Within WC, c-boron arsenide (+2.4% biaxial strain in the (111) plane) is found to have a mean electron mass of 0.31 electron masses.
half-Heusler ZrCoSb (on the lattice of ZrCoBi) was studied in PBEsol, where its mean electron mass equals 1.75 electron masses.
marcasite-type OsP2 (space group Pnnm) was studied in LDA, where its mean electron mass equals 0.74 electron masses.
yttrium aluminum nitride (YAlN2) (space group P3m1, #156) (+3% biaxial strain in the (0001) plane, other dimensions held) was studied in PBEsol+SOC, where its mean electron mass equals 0.22 electron masses.
When Si (phase not stated) at ambient pressure is measured, the electron mass is 0.19 m_e (lowest value of the anisotropic mass). hexagonal diamond silicon (space group P6_3/mmc, #194) (at 8 GPa) was studied in rSCAN, where its mean electron mass equals 0.26 electron masses.
α-lithium antimonide was studied in PBE, where its mean electron mass equals 0.28 electron masses.
Within WC, HT-lithium cobalt oxide (-2% biaxial strain in the (10-10) plane) is found to have a mean electron mass of 1.52 electron masses.
In experiments on CdS (wurtzite, P63mc), the electron mass is 0.21 m_e (300 K). zinc-blende cadmium sulfide (space group F-43m, #216) was studied in PBEsol, where its mean electron mass equals 0.11 electron masses.
As measured, unstrained ZnS (P63mc) has an electron mass of 0.28 m_e (experimental value quoted from Madelung's 1992 compilation). wurtzite ZnS (space group P63mc) (+3% biaxial strain in the (0001) plane, other dimensions held) was studied in PBEsol, where its mean electron mass equals 0.16 electron masses.
Within r2SCAN, ZnInPS (space group Pmn2_1, #31) is found to have a mean electron mass of 0.14 electron masses.
Within r2SCAN, SnSi3O8 (space group Cmmm, #65) is found to have a mean electron mass of 0.37 electron masses.
yttrium scandium indium nitride (Y2ScInN4) (space group P4mm, #99) was studied in r2SCAN, where its mean electron mass equals 0.29 electron masses.
Within r2SCAN, Zn2SeBr2 (space group I-4m2, #119) is found to have a mean electron mass of 0.25 electron masses.
Li8SeO3 (space group Pm-3m) was studied in PBE+D3(BJ), where its mean electron mass equals 0.52 electron masses.
indium aluminum phosphide (InAlP2) (space group P3m1, #156) (-1.5% biaxial strain in the (0001) plane) was studied in PBEsol, where its mean electron mass equals 0.36 electron masses.
HfZrGe2O8 (space group I-4, #82) was studied in PBE, where its mean electron mass equals 0.83 electron masses.